First-principles data

formula & symmetry & case & method & result & measured \\
\hline
CaY4Si3O13 & P6_3 & evaluated at temperature T = 300 K & r²SCAN & frequency at 50% cumulative lattice thermal conductivity for 100 nm grains 75 cm-1; frequency at 90% cumulative lattice thermal conductivity for 100 nm grains 318 cm-1 & - \\
CdIn2SnAs4 & I-42m & - & HSE06+D3 & calculated Eg^dir 0.51 eV; calculated E_gap with SO coupling 0.41 eV; crystallographic density Dx 5.80 g/cm^3; formation energy with respect to competing phases 2 meV atom⁻¹ & - \\
SrMn2F6 & P-31m & - & r2SCAN+U & bulk modulus 66 GPa & - \\
RbPdPuTe3 & P2_1/m & - & r2SCAN+rVV10 & EFG tensor eigenvalue Vzz for Rb -1.71 ×10²¹ V/m²; Rb quadrupolar coupling constant CQ (absolute value) 5.51 MHz; maximum rubidium nuclear quadrupole resonance (NQR) frequency 2.78 MHz; EFG tensor eigenvalue Vzz for Pd -9.40 ×10²¹ V/m²; asymmetry parameter of the electric field gradient at Pd 0.85 & - \\
Sc4Pt2Al & R-3m & - & r²SCAN & absorption cross section per unit volume of a small sphere in water from 400 to 700 nm 18 μm²/μm³; absorption cross section per unit volume of a small sphere in water from 700 to 1350 nm 6.8 μm²/μm³ & - \\
InAlSe3 & C2/m & at p = 3 GPa & SevenNet-l3i5+D3(BJ) (machine-learned potential) & atomic volume 23.4 Å^3/atom & - \\
Fe(IO3)3 & P6_3 & - & HSE & calculated Eg^dir 3.81 eV; calculated E_gap with SO coupling 3.73 eV & optical gap = 2.1 eV (taken as an indirect gap, at an unstated temperature, by optical absorption) \\
Ca3Ga2Al3 & P6_3/mmc & - & r²SCAN & Al quadrupolar coupling constant CQ (absolute value) 2.78 MHz; maximum aluminum nuclear quadrupole resonance (NQR) frequency 0.833 MHz & - \\